Simulation summary

Formula & Symmetry & Case & experiment & Functional & Remark & Result \\
\hline
rhombohedral Al$_5$P$_2$As$_2$Bi & #160 & -1.5% biaxial strain in the (0001) plane & - & MS0 & - & DOS within ~0.2 eV of E$_F$ 0.064 states/eV per atom \\
trigonal NbSi$_5$C$_4$Ge$_2$ & #156 & - & - & HSE06 hybrid DFT & - & heat of formation 0.23 eV atom⁻¹ \\
hexagonal Ti$_4$SiC$_2$Sb & #187 & - & - & r2SCAN meta-GGA & - & G-modulus 96.7 GPa; E-modulus 241 GPa; Poisson's ratio (μ) 0.25; density ρ 5.46 g/cm3; bulk modulus (K) 158 GPa; A$_U$ 0.15 \\
cubic BN & #216 & Li at an interstitial site & - & r2SCAN with HSE06 band edges & - & (+1/0) level relative to the valence band maximum 5.69 eV; (+1/0) level's depth below the conduction band minimum 0.11 eV \\
dilithium 4,4'-biphenyldicarboxylate (C$_{14}$H$_8$Li$_2$O$_4$) & - & holes & - & r2SCAN+SOC & The holes are so heavy that they may hop rather than move in bands, which the calculation assumes & Seebeck coefficient S at room temperature and doping concentration 1e+18 cm⁻³ 703 μV/K; Seebeck coefficient S at room temperature and doping concentration 1e+19 cm⁻³ 504 μV/K; Seebeck coefficient S at room temperature and doping concentration 1e+20 cm⁻³ 307 μV/K; Seebeck coefficient S at room temperature and doping concentration 1e+21 cm⁻³ 115 μV/K \\
trigonal FrRb$_2$At$_3$ & #164 & - & - & r2SCAN+SOC & - & spin-splitting energy ΔE (VB) 0.00 meV; valence-band spin-splitting coefficient α 0.00 eV Å; conduction-electron spin splitting 0.00 meV; spin-splitting parameter α of the conduction band 0.00 eV Å \\
rhombohedral ZnLa$_2$SiO$_6$ & #148 & - & - & r2SCAN meta-GGA & - & lowest optical-branch frequency at the BZ center (negative for an imaginary mode) 55.73 cm^-1; average high-frequency dielectric constant 4.543; n$_{avg}$ (long-wavelength limit, mean over directions) 2.131; birefringence (n$_e$ − n$_o$) -0.033 \\
monoclinic MgAg$_3$ZnGa & #11 & - & - & r2SCAN meta-GGA & - & imaginary part of the interband dielectric function at 0.5 eV 140; imaginary part of the interband dielectric function at 0.75 eV 101; imaginary part of the interband dielectric function at 1 eV 63; imaginary part of the interband dielectric function at 1.25 eV 44; imaginary part of the interband dielectric function at 1.5 eV 28; imaginary part of the interband dielectric function at 2 eV 14 \\
orthorhombic SiTe & #36 & - & - & HSE06+SOC & - & thermoelectric power of the undoped crystal parallel to the a axis at 600 K -597 μV/K; thermoelectric power of the undoped crystal parallel to the a axis at 900 K -402 μV/K; Seebeck tensor component S$_{bb}$ at 600 K without doping -345 μV/K; Seebeck tensor component S$_{bb}$ at 900 K without doping -216 μV/K; Seebeck coefficient S$_c$ of the undoped material at 600 K -310 μV/K; Seebeck coefficient S$_c$ of the undoped material at 900 K -217 μV/K \\
monoclinic Pb$_2$BiNbO$_6$ & #12 & - & - & MACE-MPA-0 (machine-learned potential) & - & isotropic shear modulus μ (Hill approximation) 36.76 GPa; Hill Young's modulus E$_H$ 99.72 GPa; isotropic Poisson ratio (VRH) 0.356; polycrystalline longitudinal sound velocity 4.360 km/s; shear sound speed (polycrystalline) 2.059 km/s; Debye temperature derived from elastic moduli 276.3 K \\
TeN2 & Fd-3m & - & - & DFT (PBEsol) & - & lowest optical-branch frequency at the BZ center (negative for an imaginary mode) -256.7 cm^-1 \\
monoclinic MnTa$_2$Te$_4$ & #12 & - & - & r2SCAN meta-GGA & - & principal EFG component V$_{zz}$ at the Mn site -2.25 ×10²¹ V/m²; asymmetry parameter η of the Mn EFG tensor 0.75; magnitude of the Mn quadrupole coupling constant 17.9 MHz; maximum manganese nuclear quadrupole resonance (NQR) frequency 4.95 MHz; principal EFG component V$_{zz}$ at the Ta site -6.80 ×10²¹ V/m²; asymmetry parameter η of the Ta EFG tensor 0.37 \\
cubic Ba$_2$RhZrO$_6$ & #225 & - & - & r2SCAN meta-GGA & - & average Bader volume of Ba 21.3 Å3; average Bader volume of Rh 10.7 Å3; average Bader volume of Zr 9.8 Å3; average Bader volume of O 12.3 Å3 \\
amorphous Si63La37 oxynitride with 60% N & - & - & - & r2SCAN+rVV10 & a learned potential made the glass & density ρ 4.55 g/cm3 \\
Ba3Zr2VO9 & C2/m & at 600 K & - & r2SCAN+U & - & heat-carrier mean free path (median) 4.2 nm; median velocity of the phonons responsible for heat conduction 2.9 km/s; median τ of heat-carrying phonons 2.1 ps \\
monoclinic AgAl$_2$Te$_3$I & #8 & - & - & r2SCAN+rVV10 & - & m$_e$*[010] 0.16 m_e; effective electron mass in the c direction 0.88 m_e; conduction-band effective mass along the bc-plane normal 11 m_e \\
orthorhombic BaSr$_3$Cu$_8$(BO$_3$)$_8$ & #16 & - & - & r2SCAN meta-GGA & - & energy offset ΔE to the next same-spin valence band 0.00 eV \\
tetragonal La$_2$Co$_3$NiAs$_4$ & #115 & - & - & r2SCAN meta-GGA & metallic, and in good metals electrons carry most of the heat & bulk-to-shear modulus ratio 1.79; longitudinal sound velocity 5.24 km/s; transverse elastic wave velocity v$_t$ 2.97 km/s; Debye sound velocity v$_D$ 3.30 km/s; characteristic Debye temperature Θ 383 K; glass limit of κ$_{lat}$ 0.95 W m⁻¹ K⁻¹ \\
wurtzite GaN & P63mc & Mn on Ga's site next to interstitial Be & - & HSE06 hybrid DFT & shallow levels aren't counted & q$_{max}$ (most positive stable charge) 3 e; most negative stable charge state 1 e \\
trigonal Ba$_4$FeRh$_2$O$_9$ & #150 & - & - & r2SCAN+U & - & effective density of states for holes at room temperature 6.6e+20 cm^-3; energy offset ΔE to the next same-spin valence band 0.00 eV; energy distance to the opposite-spin VBM 0.06 eV \\
Ca2PtGa3 & P63/mmc & - & - & r2SCAN meta-GGA & - & incompressibility 80 GPa \\
CaRhGa5 & P4/mmm & - & - & r2SCAN meta-GGA & - & Rh 4d orbital occupancy per atom 8.4; E$_F$-referenced center of mass of the occupied Rh 4d partial DOS -3.01 eV; Ga 4s orbital occupancy per atom 1.2; E$_F$-referenced center of mass of the occupied Ga 4s partial DOS -6.21 eV; Ga 4p orbital occupancy per atom 2.1; E$_F$-referenced center of mass of the occupied Ga 4p partial DOS -3.28 eV \\
SrZnSbH & P4/nmm & - & - & r2SCAN meta-GGA & - & partial DOS of Sr 4d states at E$_F$ per eV and Sr atom 0.005; partial DOS of Zn 3d states at E$_F$ per eV and Zn atom 0.002; partial DOS of Sb 5s states at E$_F$ per eV and Sb atom 0.00; partial DOS of Sb 5p states at E$_F$ per eV and Sb atom 0.053; partial DOS of H 1s states at E$_F$ per eV and H atom 0.001 \\
tetragonal BaNbO$_2$N & #123 & - & - & r2SCAN meta-GGA & - & principal EFG component V$_{zz}$ at the N site -3.20 ×10²¹ V/m²; asymmetry parameter η of the N EFG tensor 0.00; magnitude of the N quadrupole coupling constant 1.58 MHz; maximum nitrogen nuclear quadrupole resonance (NQR) frequency 1.19 MHz \\
SnSiTe3 & C2/m & - & - & r2SCAN+rVV10 shifted to the HSE06 gap & - & refractive index at 589 nm for light polarized along b 2.22; refractive index at 589 nm nearly normal to the ab plane 3.58; n (λ = 589 nm, E at 4° to a) 4.37 \\
TiIr/diamond (111) & - & - & - & r2SCAN with HSE06 band edges & this method failed its lab check & electron injection barrier 3.90 eV; hole injection barrier 1.39 eV \\
monoclinic Zn$_2$Sn$_2$SbAs$_3$ & #5 & - & - & r2SCAN+rVV10 & - & n-type DOS effective mass 0.023 m_e; N$_c$ at room temperature 8.7e+16 cm^-3; energy separation to the next conduction band 1.04 eV; hole eff. mass 0.22 m_e; density-of-states mass m$_d$* for holes 0.45 m_e; effective density of states for holes at room temperature 7.6e+18 cm^-3 \\
triclinic Gd$_2$GeO$_4$(CO$_3$) & #2 & - & - & r2SCAN meta-GGA & - & E above hull 0.0 meV/atom; cohesive energy E$_c$ 6.30 eV atom⁻¹; density ρ 6.26 g/cm3 \\
tetragonal Pd$_7$SnSb$_2$ & #139 & neutral Pd self-interstitial, 30-atom cell & - & r2SCAN meta-GGA & - & DOS within ~0.4 eV of E$_F$ 0.367 states/eV per atom \\
Cu2CdGeTe2S2 & C2 & Er on Cd's site, in the growth that favours it most & - & r2SCAN with HSE06 band edges & further charges may be stable & formation energy (charge +1, Fermi level at VBM) 1.17 eV; formation energy (charge 0, Fermi level at VBM) 2.21 eV; formation energy (charge -1, Fermi level at VBM) 3.08 eV \\
YAlO$_3$ perovskite & - & - & bulk modulus = 192 GPa (isothermal equation of state from diffraction to 8.8 GPa) & revPBE+D3 & - & incompressibility 196 GPa \\
AuIrSe2 & R-3m & electrons & - & r2SCAN+SOC & The undoped crystal's own electrons and holes change the coefficient by 10 μV/K or more up to 10¹⁹ per cm³ at 900 K, and the second set's often at heavier doping and lower temperature too. Those values hang on the gap, and on giving electrons and holes the same relaxation time. r2SCAN usually makes a gap too narrow. HSE06 gives these bands a gap of 1.40 eV & Seebeck coefficient S at T = 900 K and doping concentration 1e+18 cm⁻³ -359 μV/K; Seebeck coefficient S at T = 900 K and doping concentration 1e+19 cm⁻³ -447 μV/K; Seebeck coefficient S at T = 900 K and doping concentration 1e+20 cm⁻³ -275 μV/K; Seebeck coefficient S at T = 900 K and doping concentration 1e+21 cm⁻³ -114 μV/K \\